{"compound": "Nb5Si2Sb", "space_group": "I4/mcm, #140", "method": "DFT (r2SCAN)", "shear modulus [GPa]": 110, "Young's modulus [GPa]": 275, "Poisson ratio": 0.26, "density [g/cm³]": 7.78, "hydrostatic bulk modulus [GPa]": 188, "universal anisotropy index": 0.03}
{"compound": "Na6OSe2", "space_group": "P-3m1, #164", "method": "DSH", "theoretical band gap [eV]": 3.5}
{"compound": "GaAl4N2As3", "space_group": "R3m", "system": "+0.75% biaxial strain in the (0001) plane", "method": "DFT (LDA)", "density of states within about 0.2 eV of the Fermi level [states/eV per atom]": 0.056, "energy relative to the unstrained cell [meV/atom]": 1.111, "mean in-plane stress, positive in tension [GPa]": 1.387}
{"compound": "lanthanum platinum silicide LaPtSi", "space_group": "P2_13, #198", "method": "DFT (r2SCAN)", "bulk modulus [GPa]": 113}
{"compound": "CsInP2S7", "space_group": "C2", "method": "r2SCAN+rVV10", "mean electron mass [m_e]": 1.80}
{"compound": "molybdenum bromide MoBr3", "space_group": "P6_3/mcm, #193", "system": "temperature: 300 K", "method": "r2SCAN+U+rVV10", "lattice thermal conductivity (a) [W/(m K)]": 0.73, "lattice thermal conductivity (b) [W/(m K)]": 0.73, "lattice thermal conductivity (c) [W/(m K)]": 14}
{"compound": "Ru2Al3 intermetallic", "space_group": "I4/mmm, #139", "system": "(101) facet, 6.0 Å thick layer", "method": "DFT-PBEsol", "density of states within about 0.2 eV of the Fermi level [states/eV per atom]": 0.594}
{"compound": "RbBaVS4", "space_group": "P21/m", "method": "hybrid DFT (HSE06)", "theoretical band gap [eV]": 2.5}
{"compound": "SrCuSF", "space_group": "P4/nmm", "system": "Sr vacancy, in the growth that favours it most", "method": "r2SCAN with HSE06 band edges", "remark": "further charges may be stable", "formation energy with Fermi level in mid gap [eV]": 0.07}
{"compound": "Ge(PO4)F", "space_group": "Pnma", "method": "DFT (r2SCAN)", "rms displacement along one axis at 0 K (Ge) [Å]": 0.034, "rms displacement along one axis at 0 K (P) [Å]": 0.037, "rms displacement along one axis at 0 K (O) [Å]": 0.056, "rms displacement along one axis at 0 K (F) [Å]": 0.057}
{"compound": "Sn2GePb", "space_group": "P-6m2", "method": "mBEEF", "remark": "doubtful: it includes the strain energy of another functional's geometry", "energy of formation [eV/atom]": 0.1}
{"compound": "1L tin monosulfide contacted by bismuth(01-12)", "method": "r2SCAN+rVV10 with HSE06 band edges", "remark": "this method failed a lab check: a barrier's change between two contacts, against spectra", "electron barrier [eV]": 0.986, "hole barrier [eV]": 1.152}
{"compound": "lithiowodginite (Ta3LiO8)", "system": "point defect O_i", "method": "r2SCAN with HSE06 band edges", "unpaired electrons (charge +3)": 1, "unpaired electrons (charge +2)": 0.00, "unpaired electrons (charge +1)": 1, "unpaired electrons (charge 0)": 0.00, "unpaired electrons (charge -2)": 0.00}
{"compound": "In2Ba4Te2Se5", "space_group": "P4/mbm, #127", "system": "point defect N_Te", "method": "hybrid DFT (HSE06)", "transition level above valence band (+1/0) [eV]": 0.35, "transition level below conduction band (+1/0) [eV]": 2.32, "transition level above valence band (0/-1) [eV]": 1.30, "transition level below conduction band (0/-1) [eV]": 1.36}
{"compound": "GeSi2O6", "space_group": "C2/c, #15", "system": "point defect F_O, 8f site, fractional coordinates 0.11, 0.12, 0.55", "method": "r2SCAN with HSE06 band edges", "emission width at 300 K (hole capture at charge 0) [eV]": 0.97}
{"compound": "yttrium platinum silicide Y3Pt3Si2", "space_group": "Pnma, #62", "method": "DFT (r2SCAN)", "states at the Fermi level per eV per atom of its element (Y 4d)": 0.53, "states at the Fermi level per eV per atom of its element (Pt 5d)": 0.19, "states at the Fermi level per eV per atom of its element (Si 3p)": 0.33}
{"compound": "AgGa2VO6", "space_group": "C2/c", "method": "DFT (r2SCAN)", "field gradient Vzz (V) [×10²¹ V/m²]": 1.25, "field gradient's asymmetry (V)": 0.09, "quadrupole coupling size (V) [MHz]": 1.58, "highest NQR line (V) [MHz]": 0.338}
{"compound": "FeY6Si2S14", "space_group": "P3, #143", "method": "DFT (r2SCAN)", "energy of formation [eV/atom]": -1.8}
{"compound": "Ti2CrRh intermetallic", "space_group": "P4/mmm, #123", "system": "(100) facet, terminated by half a layer of Ti, with CrRh beneath", "method": "DFT (r2SCAN)", "tensile surface stress averaged over directions [N/m]": 2.6}
{"compound": "crystalline MoOs on amorphous ZrO2 with 2 O/nm² between them", "method": "DFT (r2SCAN)", "remark": "a learned potential made the glass; this method failed its lab check", "effective work function [eV]": 4.283}
{"compound": "CH3Br", "space_group": "P2_1/c, #14", "method": "r2SCAN+D3(BJ)", "theoretical band gap [eV]": 4.8}
{"compound": "Ba2Sr(AsO4)2", "space_group": "R-3m", "method": "r2SCAN with spin–orbit coupling", "valence spin splitting [meV]": 0.00, "valence spin splitting coefficient α [eV Å]": 0.00, "conduction spin splitting [meV]": 0.00, "conduction spin splitting coefficient α [eV Å]": 0.00}
{"compound": "Na2Al2O(BO3)2", "space_group": "P-31c", "method": "r2SCAN shifted to the HSE06 gap", "refractive index at 589 nm (across c)": 1.56, "refractive index at 589 nm (along c)": 1.50}
{"compound": "CsTl2AtF2", "space_group": "P21/m", "method": "r2SCAN+rVV10", "mean Bader charge (Cs) [e]": 0.85, "mean Bader charge (Tl) [e]": 0.70, "mean Bader charge (At) [e]": -0.61, "mean Bader charge (F) [e]": -0.82}
{"compound": "α-Y2Si2O7", "space_group": "P-1", "system": "(001) surface", "method": "DFT (r2SCAN)", "surface energy [J/m2]": 0.9}
{"compound": "scottyite (Cu2BaSi2O7)", "method": "DFT (r2SCAN)", "nearest neighbours (Si–O) [Å]": 1.61, "nearest neighbours (Cu–O) [Å]": 1.91, "nearest neighbours (Ba–O) [Å]": 2.72}
{"compound": "FeNi9Al2 intermetallic", "space_group": "P4/mmm, #123", "method": "DFT (r2SCAN)", "permittivity at 633 nm (ε1)": -12, "permittivity at 633 nm (ε2)": 30}
{"compound": "AgRbSiCl6", "space_group": "P312, #149", "system": "P = 1 GPa", "method": "DD-r2SCANH", "theoretical band gap [eV]": 6.1}
{"compound": "CuNiCoS4", "space_group": "Imma", "method": "DFT (r2SCAN)", "unscreened plasma energy of free electrons [eV]": 1.52, "least unscreened plasma energy over polarisations [eV]": 1.44, "lowest plasmon [eV]": 21.64, "sunlight absorbed by an opaque piece [%]": 53, "daylight through a 10 nm film [%]": 26, "width of hyperbolic range [eV]": 0.00}
{"compound": "M'-TaLuO4", "system": "biaxially strained by +1.5% in the (010) plane, cell otherwise fixed", "method": "HSE06+BSE", "remark": "doubtful", "binding energy of the lowest direct exciton [eV]": 1.096, "energy of the lowest bright exciton [eV]": 5.167, "onset of strong absorption (10 per μm) [eV]": 5.258, "reflectance at 589 nm [%]": 13.97, "refractive index at 589 nm": 2.194}
{"compound": "strontium platinum silicide SrPtSi3", "space_group": "I4mm, #107", "method": "DFT (r2SCAN)", "field gradient Vzz (Sr) [×10²¹ V/m²]": 2.47, "field gradient's asymmetry (Sr)": 0.00, "quadrupole coupling size (Sr) [MHz]": 18.2, "highest NQR line (Sr) [MHz]": 3.03}
{"compound": "ThCr2Si2-type Pd2BaAs2", "method": "hybrid DFT (HSE06)", "theoretical band gap [eV]": 0.0, "experimental value": "band gap 0 eV (a metal, no gap)"}